DFT results

uranium diantimonide (USb2) (#129) by r²SCAN+rVV10 -> energy above hull (E_hull) 0.0 meV per atom, cohesive energy Ec 4.39 eV atom⁻¹, DOS(EF) 0.57 per eV per atom, bare linear specific-heat coefficient γb 4.02 mJ/(mol K²), density ρ 9.71 g cm⁻³, spin-orbit-corrected formation energy per atom -0.539 eV atom⁻¹; vs measured: Sommerfeld coefficient 27 mJ/(mol K²) (from the heat capacity), density 10.04 g/cm³ (tetragonal), formation enthalpy -41.5 kcal/mol, or -0.6 eV/atom (298.15 K)
Nb2WCr (#123) by r2SCAN -> energy above hull (E_hull) 124 meV per atom, cohesive energy Ec 5.99 eV atom⁻¹, DOS(EF) 0.86 per eV per atom, bare linear specific-heat coefficient γb 8.08 mJ/(mol K²), density ρ 10.98 g cm⁻³, spin-orbit-corrected formation energy per atom 0.100 eV atom⁻¹
SrPd4Zn6 (#187) by r2SCAN -> energy above hull (E_hull) 97 meV per atom, cohesive energy Ec 2.90 eV atom⁻¹, DOS(EF) 0.42 per eV per atom, bare linear specific-heat coefficient γb 10.8 mJ/(mol K²), density ρ 8.06 g cm⁻³
Y2GaSe (R-3m) by r2SCAN -> energy above hull (E_hull) 71 meV per atom, cohesive energy Ec 4.77 eV atom⁻¹, DOS(EF) 0.35 per eV per atom, bare linear specific-heat coefficient γb 3.28 mJ/(mol K²), density ρ 5.46 g cm⁻³
VFe5Rh6 (P2/m) by r2SCAN -> energy above hull (E_hull) 46 meV per atom, cohesive energy Ec 5.29 eV atom⁻¹, DOS(EF) 0.63 per eV per atom, bare linear specific-heat coefficient γb 17.8 mJ/(mol K²), density ρ 9.75 g cm⁻³
Sc3Ni2Al (Fd-3m) by r2SCAN -> energy above hull (E_hull) 5 meV per atom, cohesive energy Ec 4.66 eV atom⁻¹, DOS(EF) 0.69 per eV per atom, bare linear specific-heat coefficient γb 9.72 mJ/(mol K²), density ρ 4.61 g cm⁻³
BaPdAgSb2 (#129) by r²SCAN+rVV10 -> energy above hull (E_hull) 0.0 meV per atom, cohesive energy Ec 3.85 eV atom⁻¹, DOS(EF) 0.32 per eV per atom, bare linear specific-heat coefficient γb 3.80 mJ/(mol K²), density ρ 7.82 g cm⁻³, spin-orbit-corrected formation energy per atom -0.762 eV atom⁻¹
Na2SrSn4 (#15) by r2SCAN -> energy above hull (E_hull) 16 meV per atom, cohesive energy Ec 2.83 eV atom⁻¹, DOS(EF) 0.08 per eV per atom, bare linear specific-heat coefficient γb 1.33 mJ/(mol K²), density ρ 4.76 g cm⁻³, spin-orbit-corrected formation energy per atom -0.408 eV atom⁻¹
SrCaIrO6 (P-31c) by r2SCAN -> energy above hull (E_hull) 164 meV per atom, cohesive energy Ec 4.82 eV atom⁻¹, DOS(EF) 0.52 per eV per atom, bare linear specific-heat coefficient γb 11.07 mJ/(mol K²), density ρ 5.10 g cm⁻³, spin-orbit-corrected formation energy per atom -1.715 eV atom⁻¹
NbNi2TeSe2 (#11) by r²SCAN+rVV10 -> energy above hull (E_hull) 46 meV per atom, cohesive energy Ec 4.63 eV atom⁻¹, DOS(EF) 0.58 per eV per atom, bare linear specific-heat coefficient γb 8.22 mJ/(mol K²), density ρ 6.82 g cm⁻³, spin-orbit-corrected formation energy per atom -0.546 eV atom⁻¹
MgZr4Pd (P4/mmm) by r2SCAN -> energy above hull (E_hull) 24 meV per atom, cohesive energy Ec 4.99 eV atom⁻¹, DOS(EF) 0.78 per eV per atom, bare linear specific-heat coefficient γb 11.04 mJ/(mol K²), density ρ 6.36 g cm⁻³
Ru2PdPt3 (P4/mmm) by r2SCAN -> energy above hull (E_hull) 51 meV per atom, cohesive energy Ec 5.61 eV atom⁻¹, DOS(EF) 1.35 per eV per atom, bare linear specific-heat coefficient γb 19.02 mJ/(mol K²), density ρ 16.9 g cm⁻³
Na2U2HfS6 (C2/m) by r2SCAN -> energy above hull (E_hull) 57 meV per atom, cohesive energy Ec 5.14 eV atom⁻¹, DOS(EF) 0.07 per eV per atom, bare linear specific-heat coefficient γb 1.9 mJ/(mol K²), density ρ 5.48 g cm⁻³, spin-orbit-corrected formation energy per atom -1.750 eV atom⁻¹
HfZr14Ti (Amm2) by r2SCAN -> energy above hull (E_hull) 73 meV per atom, cohesive energy Ec 5.60 eV atom⁻¹, DOS(EF) 1.13 per eV per atom, bare linear specific-heat coefficient γb 42.7 mJ/(mol K²), density ρ 6.79 g cm⁻³, spin-orbit-corrected formation energy per atom 0.067 eV atom⁻¹
HfTiNbPd (P4mm) by r2SCAN -> energy above hull (E_hull) 43 meV per atom, cohesive energy Ec 5.72 eV atom⁻¹, DOS(EF) 0.79 per eV per atom, bare linear specific-heat coefficient γb 7.48 mJ/(mol K²), density ρ 10.02 g cm⁻³, spin-orbit-corrected formation energy per atom -0.330 eV atom⁻¹
Mg3Au4Ga (#123) by r2SCAN -> energy above hull (E_hull) 31 meV per atom, cohesive energy Ec 3.20 eV atom⁻¹, DOS(EF) 0.25 per eV per atom, bare linear specific-heat coefficient γb 4.64 mJ/(mol K²), density ρ 11.2 g cm⁻³, spin-orbit-corrected formation energy per atom -0.498 eV atom⁻¹
LaCoNiSi2 (#119) by r2SCAN -> energy above hull (E_hull) 0.0 meV per atom, cohesive energy Ec 5.26 eV atom⁻¹, DOS(EF) 0.45 per eV per atom, bare linear specific-heat coefficient γb 5.30 mJ/(mol K²), density ρ 6.37 g cm⁻³
Li4AlIrO6 (#5) by r2SCAN -> energy above hull (E_hull) 18 meV per atom, cohesive energy Ec 4.92 eV atom⁻¹, DOS(EF) 0.11 per eV per atom, bare linear specific-heat coefficient γb 3.1 mJ/(mol K²), density ρ 5.51 g cm⁻³, spin-orbit-corrected formation energy per atom -2.088 eV atom⁻¹
MnRhZn (#8) by r2SCAN -> energy above hull (E_hull) 0.0 meV per atom, cohesive energy Ec 3.79 eV atom⁻¹, DOS(EF) 0.35 per eV per atom, bare linear specific-heat coefficient γb 2.49 mJ/(mol K²), density ρ 8.98 g cm⁻³
VWPt2 (Cmmm) by r2SCAN -> energy above hull (E_hull) 50 meV per atom, cohesive energy Ec 6.42 eV atom⁻¹, DOS(EF) 0.56 per eV per atom, bare linear specific-heat coefficient γb 5.28 mJ/(mol K²), density ρ 17.54 g cm⁻³, spin-orbit-corrected formation energy per atom -0.410 eV atom⁻¹
Ti3Zn2Al (P4/mmm) by r2SCAN -> energy above hull (E_hull) 1 meV per atom, cohesive energy Ec 3.76 eV atom⁻¹, DOS(EF) 0.40 per eV per atom, bare linear specific-heat coefficient γb 5.64 mJ/(mol K²), density ρ 5.34 g cm⁻³
Na2AuO2 (#139) by r2SCAN -> energy above hull (E_hull) 69 meV per atom, cohesive energy Ec 3.31 eV atom⁻¹, DOS(EF) 0.49 per eV per atom, bare linear specific-heat coefficient γb 5.75 mJ/(mol K²), density ρ 6.25 g cm⁻³, spin-orbit-corrected formation energy per atom -1.069 eV atom⁻¹
La3ZnGa3Ge2 (P-62m) by r2SCAN -> energy above hull (E_hull) 152 meV per atom, cohesive energy Ec 3.96 eV atom⁻¹, DOS(EF) 0.27 per eV per atom, bare linear specific-heat coefficient γb 5.67 mJ/(mol K²), density ρ 6.72 g cm⁻³
Y2RhSb (#11) by r2SCAN -> energy above hull (E_hull) 64 meV per atom, cohesive energy Ec 5.13 eV atom⁻¹, DOS(EF) 0.20 per eV per atom, bare linear specific-heat coefficient γb 1.88 mJ/(mol K²), density ρ 6.80 g cm⁻³, spin-orbit-corrected formation energy per atom -1.072 eV atom⁻¹